Calculated properties

[SevenNet-0 (machine-learned potential)] ZrNb₂Co₄Ge₄ [Immm]: cell volume per atom = 14.5 Å³ per atom
[r²SCAN] Th₆C₃N₂H [C2/m]: cell volume per atom = 18.2 Å³ per atom
[r²SCAN+rVV10] ordered Mg₀.₇₅Hg₀.₂₅Te [P-43m]: cell volume per atom = 33.7 Å³ per atom
[r²SCAN+U] Tl2AgCu2F7 [I4/mmm]: cell volume per atom = 15.0 Å³ per atom
[r²SCAN] Sc₇Hf [Immm]: cell volume per atom = 24.3 Å³ per atom
[GGA-PBEsol] ecandrewsite (ZnTiO₃), (0001) biaxial strain, ε = -1.2%: cell volume per atom = 10.1 Å³ per atom
[r²SCANh] Ba₈Ca₈La₈Bi₇SbO₄₈ [C2/m]: cell volume per atom = 15.2 Å³ per atom
[rVV10] chalcopyrite CuTlSe₂: cell volume per atom = 27.2 Å³ per atom [measured: volume 24.81 Å³/atom (diffraction)]
[WC] ordered KLiSe₀.₅Te₀.₅ [P4mm]: cell volume per atom = 26.6 Å³ per atom
[vdW-DF-C09] PdAu2In4 [R-3m]: cell volume per atom = 22.2 Å³ per atom
[WC] ordered In₀.₂₅Ga₀.₅Al₀.₂₅ [P4/mmm]: cell volume per atom = 19.5 Å³ per atom
[rigid-ion Morse (force field)] TiSnO₄ [I4₁md]: cell volume per atom = 11.2 Å³ per atom